Simulation summary

- Ba1 Bi1 Cu1 F7 in P1, triclinic: r²SCAN largest atomic moment 0.75 μB, magnetisation 0.00 T, lead of parallel spins over the best other order -14 meV per magnetic atom
- Cr3 Sn5 Y2 in Ibam, orthorhombic: r²SCAN largest atomic moment 3.51 μB, magnetisation 0.00 T, size of the spin polarisation at Fermi level 0.00 %, lead of parallel spins over the best other order -112 meV per magnetic atom
- chromium tantalate in I4$_{1}$md, tetragonal: r²SCAN largest atomic moment 2.40 μB, magnetisation 0.00 T, lead of parallel spins over the best other order -3 meV per magnetic atom
- Fe2Co3Al in P-3m1: r²SCAN largest atomic moment 3.07 μB, magnetisation 1.70 T, size of the spin polarisation at Fermi level 76 %, lead of parallel spins over the best other order 55 meV per magnetic atom
- Mo3 O5 in Pmmm, orthorhombic: r2SCAN+U largest atomic moment 1.78 μB, magnetisation 0.00 T, size of the spin polarisation at Fermi level 0.00 %, lead of parallel spins over the best other order -252 meV per magnetic atom
- Zr3Fe5Al in C2/m: r²SCAN largest atomic moment 2.57 μB, magnetisation 0.66 T, size of the spin polarisation at Fermi level 11 %, lead of parallel spins over the best other order 31 meV per magnetic atom
- Cr7 N16 Pt1 in Amm2, orthorhombic: r²SCAN largest atomic moment 1.73 μB, magnetisation 0.10 T, size of the spin polarisation at Fermi level 2 %
- Ge15 Pd1 Se8 Te8 in P1, triclinic: r²SCAN largest atomic moment 0.46 μB, magnetisation 0.00 T, size of the spin polarisation at Fermi level 0.00 %, lead of parallel spins over the best other order -19 meV per magnetic atom
- MoCoPt2 in Pmmn: r²SCAN largest atomic moment 1.84 μB, magnetisation 0.00 T, size of the spin polarisation at Fermi level 0.00 %, lead of parallel spins over the best other order -17 meV per magnetic atom
- Ag1 C1 K3 O3 in P6$_{3}$/mmc, hexagonal: r²SCAN (remark: the magnetic order is undecided) largest atomic moment 0.02 μB, magnetisation 0.03 T, size of the spin polarisation at Fermi level 72 %
- Bi1 Mg2 O4 in Fd$\bar{3}$m, cubic: r²SCAN largest atomic moment 0.16 μB, magnetisation 0.00 T, size of the spin polarisation at Fermi level 0.00 %, lead of parallel spins over the best other order -7 meV per magnetic atom
- Cr1 Cu1 Mg1 Sn1 V1 Zn1 in Cmcm, orthorhombic: r²SCAN (remark: the magnetic order is undecided) largest atomic moment 2.62 μB, magnetisation 0.00 T, size of the spin polarisation at Fermi level 0.00 %
- Co3 Ru3 W2 in P$\bar{6}$m2, hexagonal: r²SCAN largest atomic moment 1.36 μB, magnetisation 0.00 T, size of the spin polarisation at Fermi level 0.00 %, lead of parallel spins over the best other order -77 meV per magnetic atom
- F2 Ru3 S5 in Pca2$_{1}$, orthorhombic: r2SCAN+rVV10 (remark: the magnetic order is undecided) largest atomic moment 1.19 μB, magnetisation 0.00 T, size of the spin polarisation at Fermi level 0.00 %, lead of parallel spins over the best other order 0.0 meV per magnetic atom
- Mn7 Nb2 Ta4 in R$\bar{3}$m, rhombohedral: r²SCAN largest atomic moment 2.84 μB, magnetisation 0.00 T, size of the spin polarisation at Fermi level 0.00 %
- Cr2 Sn1 Te5 in P3, trigonal: r2SCAN+rVV10 (remark: the magnetic order is undecided) largest atomic moment 3.27 μB, magnetisation 0.30 T, size of the spin polarisation at Fermi level 18 %, lead of parallel spins over the best other order 0.0 meV per magnetic atom
- Ba24GaV7O40 in I-4m2: r2SCAN+U (remark: the magnetic order is undecided) largest atomic moment 0.72 μB, magnetisation 0.00 T, lead of parallel spins over the best other order 0.0 meV per magnetic atom
- Mn1 Pr2 Te5 Tl1 in Pmmn, orthorhombic: r²SCAN (remark: 4f moments left out) largest atomic moment 4.32 μB, magnetisation 0.00 T, size of the spin polarisation at Fermi level 0.00 %, lead of parallel spins over the best other order -59 meV per magnetic atom
- Mn1 Mo3 in P4/nmm, tetragonal: r²SCAN largest atomic moment 3.47 μB, magnetisation 0.00 T, size of the spin polarisation at Fermi level 0.00 %, lead of parallel spins over the best other order -127 meV per magnetic atom
- La1 Ni8 Pr1 Ru2 in Pmma, orthorhombic: r²SCAN (remark: 4f moments left out) largest atomic moment 0.97 μB, magnetisation 0.38 T, size of the spin polarisation at Fermi level 35 %, lead of parallel spins over the best other order 9 meV per magnetic atom
- cubic perovskite BaMoO$_{3}$: r2SCAN+rVV10 largest atomic moment 0.80 μB, magnetisation 0.00 T, size of the spin polarisation at Fermi level 0.00 %, lead of parallel spins over the best other order -102 meV per magnetic atom
- Ba1 Co4 N2 in P$\bar{1}$, triclinic: r²SCAN (remark: the magnetic order is undecided) largest atomic moment 1.96 μB, magnetisation 0.89 T, size of the spin polarisation at Fermi level 38 %
- V2PdAu2 in C2/m: r²SCAN largest atomic moment 1.95 μB, magnetisation 0.00 T, size of the spin polarisation at Fermi level 0.00 %, lead of parallel spins over the best other order -174 meV per magnetic atom
- As8 Ba8 Cr1 F8 Zn7 in I$\bar{4}$m2, tetragonal: r2SCANh largest atomic moment 3.58 μB, magnetisation 0.07 T
- O11 Sr4 V4 in Pm, monoclinic: r2SCAN+U largest atomic moment 1.34 μB, magnetisation 0.30 T, lead of parallel spins over the best other order 1 meV per magnetic atom
- C1 Sb2 Sc4 in I4/mmm, tetragonal: r²SCAN (remark: the magnetic order is undecided) largest atomic moment 0.18 μB, magnetisation 0.10 T, size of the spin polarisation at Fermi level 30 %, lead of parallel spins over the best other order 3 meV per magnetic atom
- YZr2Te3 in P-6m2: r2SCAN+rVV10 (remark: the magnetic order is undecided) largest atomic moment 0.27 μB, magnetisation 0.06 T, size of the spin polarisation at Fermi level 67 %, lead of parallel spins over the best other order 0.0 meV per magnetic atom
- Co7 Ge1 in Im$\bar{3}$m, cubic: r²SCAN largest atomic moment 2.11 μB, magnetisation 1.66 T, size of the spin polarisation at Fermi level 58 %, lead of parallel spins over the best other order 123 meV per magnetic atom
- CmIn$_{31}$As$_{32}$ in P$\bar{4}$3m, cubic: r2SCAN+rVV10 (remark: the magnetic order is undecided) largest atomic moment 6.76 μB, magnetisation 0.04 T, lead of parallel spins over the best other order 0.0 meV per magnetic atom
- CuC$_{4}$H$_{4}$O$_{4}$·H$_{2}$O in Pmn2$_{1}$, orthorhombic: r2SCAN+U+rVV10 (remark: the magnetic order is undecided) largest atomic moment 0.72 μB, magnetisation 0.08 T, lead of parallel spins over the best other order 0.0 meV per magnetic atom
- MnInO3 in P63cm: r²SCAN largest atomic moment 3.17 μB, magnetisation 0.27 T, lead of parallel spins over the best other order -72 meV per magnetic atom; vs measured: ordered moment 3.25 μB (for Mn, at 1.5 K, by neutron diffraction, on a powder)
- Cu7MgO8 in P-1: r2SCAN+U+rVV10 (remark: the magnetic order is undecided) largest atomic moment 0.67 μB, magnetisation 0.07 T, lead of parallel spins over the best other order -60.1 meV per magnetic atom